| compound | symmetry | system | functional | remark | result | observed |
|---|---|---|---|---|---|---|
| IrSe2F | R3m | - | r²SCAN shifted to the HSE06 gap + spin-orbit coupling | - | refractive index at long wavelengths 2.96; electronic permittivity 8.78; refractive index at 589 nm 3.54; birefringence at long wavelengths 0.675; birefringence at 589 nm 1.103; onset of direct absorption at 1 per μm 2.25 eV | - |
| Si3C | P-4m2 | +0.8% biaxial strain in the (001) plane | GFN1-xTB (tight binding) | - | density of states within about 0.2 eV of the Fermi level 0.138 states/eV per atom; energy relative to the unstrained cell 1.218 meV/atom; mean in-plane stress, positive in tension 1.579 GPa | - |
| kurgantaite SrCaB5O9Cl·H2O | - | - | r²SCAN | - | volume 10.4 Å³/atom | volume = 10.34 Å³/atom (diffraction) |
| Ba2Pd3CuGa4 | P-4m2 | - | r²SCAN | - | resistivity times mean free path along worst axis 30.0 ×10⁻¹⁶ Ω m² | - |
| Rb2InBiI6 | R3 | under 2 GPa pressure | PET-OMAD-S (machine-learned potential) | doubtful | lowest optical phonon at the zone centre (negative if imaginary) 12.67 cm⁻¹ | - |
| TlPrTe2 | R-3m | electrons | HSE06 | - | Seebeck coefficient at 300 K (doping 1e+18 per cm³) -568 μV/K; Seebeck coefficient at 300 K (doping 1e+19 per cm³) -371 μV/K; Seebeck coefficient at 300 K (doping 1e+20 per cm³) -185 μV/K; Seebeck coefficient at 300 K (doping 1e+21 per cm³) -55 μV/K | - |
| NbRhNi | P63/mmc | - | WC | - | density of states within about 0.2 eV of the Fermi level 0.574 states/eV per atom | - |
| lithium hydrazinium fluoroberyllate (LiBeN2H5F4) | Pna21 | Cl dopant on a F site, Wyck. 4a, frac. coords. 0.2 0.89 0.8 | HSE06 | - | transition level above valence band (+1/0) 1.17 eV; transition level below conduction band (+1/0) 6.36 eV | - |
| cubic barium bismuthate | Fm-3m | free holes | r²SCAN + spin-orbit coupling | The undoped crystal's own electrons and holes change the coefficient by 10 μV/K or more up to 10²⁰ per cm³ at 300 K, up to 10²¹ at 600 K and up to 10²¹ at 900 K, and the second set's often at heavier doping and lower temperature too. Those values, of which some even have their sign reversed, hang on the overlap, and on giving electrons and holes the same relaxation time. r2SCAN can close a real gap. HSE06 gives these bands a gap of 0.26 eV | Seebeck coefficient at 900 K (doping 1e+18 per cm³) -7 μV/K; Seebeck coefficient at 900 K (doping 1e+19 per cm³) -4 μV/K; Seebeck coefficient at 900 K (doping 1e+20 per cm³) 22 μV/K; Seebeck coefficient at 900 K (doping 1e+21 per cm³) 96 μV/K | - |
| RuO2 on Ge(111) | - | - | r²SCAN with HSE06 band edges | this method failed a lab check: a barrier's change between two nitrides or other such compounds on Si or Ge | electron barrier 0.394 eV; hole barrier 0.258 eV | - |
| amorphous As5S50Te45 | - | - | r²SCAN+rVV10 | a learned potential made the glass | density 4.21 g/cm³ | - |
| cesium chromium trichloride (CsCrCl3) | C2/c | - | r²SCAN + spin-orbit coupling | - | magnetic anisotropy constant 0.18 MJ/m³; magnetic anisotropy energy 0.15 meV per magnetic atom | - |
| AgGeSbO5 | C2/c | antisite Ge on the Sb sublattice | r²SCAN with HSE06 band edges | further charges may be stable | zero phonon line (electron capture at charge 0) 0.91 eV; relaxation energy (electron capture at charge 0) 0.74 eV; mean phonon energy (electron capture at charge 0) 55 meV; lower bound on the Huang Rhys factor (electron capture at charge 0) 13.5; classical barrier to nonradiative capture (electron capture at charge 0) 0.01 eV | - |
| Tl8Se3Br2 | C2/m | - | r²SCAN+rVV10 | - | mean Bader charge (Tl) 0.49 e; mean Bader charge (Se) -0.88 e; mean Bader charge (Br) -0.62 e | - |
| GeO2 | I41/amd | (101) surface | r²SCAN | - | surface ionization energy 8.27 eV | - |
| scandium oxychloride (ScOCl) | Pmmn | - | GW (G0W0 from HSE06) | - | calculated band gap 7.67 eV | - |
| non-crystalline La0.5Lu0.5O1.23N0.18 | - | - | r²SCAN+rVV10 | a learned potential made the glass; this method failed its lab check; its conductivities tend to be low | Allen-Feldman thermal conductivity at 300 K 0.708 W/(m K); thermal diffusivity at 300 K 0.331 mm²/s | - |
| Mg3HgO4 | Cmmm | - | r²SCAN | - | mean electron mass 0.26 m_e | - |
| BaV2TeO8 | C2/m | - | r²SCAN | - | mean Bader basin volume (Ba) 26.0 Å³; mean Bader basin volume (V) 7.8 Å³; mean Bader basin volume (Te) 13.2 Å³; mean Bader basin volume (O) 17.4 Å³ | - |
| tantalum diantimonide (TaSb2) | C2/m | free holes | HSE06 + spin-orbit coupling | - | Seebeck coefficient at 900 K (doping 1e+18 per cm³) -36 μV/K; Seebeck coefficient at 900 K (doping 1e+19 per cm³) -34 μV/K; Seebeck coefficient at 900 K (doping 1e+20 per cm³) -20 μV/K; Seebeck coefficient at 900 K (doping 1e+21 per cm³) 63 μV/K | - |
| Sb2Te3(0001) on top of CuGaS2(110) | - | - | r²SCAN+rVV10 | - | work of separation 0.281 J/m²; shortest distance across 2.79 Å; interface dipole -0.605 eV | - |
| ScGaAl2O6 | C2/c | - | r²SCAN | - | shear modulus 85.6 GPa; Young's modulus 222 GPa; Poisson ratio 0.30; density 4.14 g/cm³; hydrostatic bulk modulus 179 GPa; universal anisotropy index 0.48 | - |
| chalcopyrite copper indium telluride | - | Te 3d5/2 core level | HSE06 | - | binding energy from the valence band top 569.60 eV | - |
| Na6H2ClF3 | Cm | - | WC | doubtful: it includes the strain energy of another functional's geometry | energy of formation -1.67 eV/atom | - |
| V8Ru3Pd | P4/mmm | - | PET-OMat-S (machine-learned potential) | - | lowest optical phonon at the zone centre (negative if imaginary) 55.26 cm⁻¹ | - |
| ScMgInAl | Pmmm | - | r²SCAN | - | calculated band gap 0.00 eV | - |
| Pd | R-3m | (0001) surface, 20.4 Å film | MS1 | - | density of states within about 0.2 eV of the Fermi level 1.948 states/eV per atom | - |
| Ag(100) on top of CuScO2(11-20), lattice match 2 | - | - | r²SCAN+rVV10 | this method failed a lab check: work of separation | work of separation 1.03 J/m² | - |
| InAl3N4 | Cm | missing Al atom, Wyck. 2a, frac. coords. 0.75 0 0.09 | HSE06 | further charges may be stable | transition level above valence band (+3/+2) 0.48 eV; transition level below conduction band (+3/+2) 3.03 eV; transition level above valence band (0/-1) 1.26 eV; transition level below conduction band (0/-1) 2.25 eV | - |
| NaAgCO3 | C2/c | - | HSE06 | - | calculated band gap 3.52 eV | - |
| K2CdSnBr6 | R3 | - | vdW-DF3-opt1 | - | energy of formation -1.44 eV/atom | - |
| hawleyite (cadmium sulphide) | - | - | AM05 | - | elastic constant C33 72.4 GPa; elastic constant C44 27.7 GPa; elastic constant C66 27.7 GPa | - |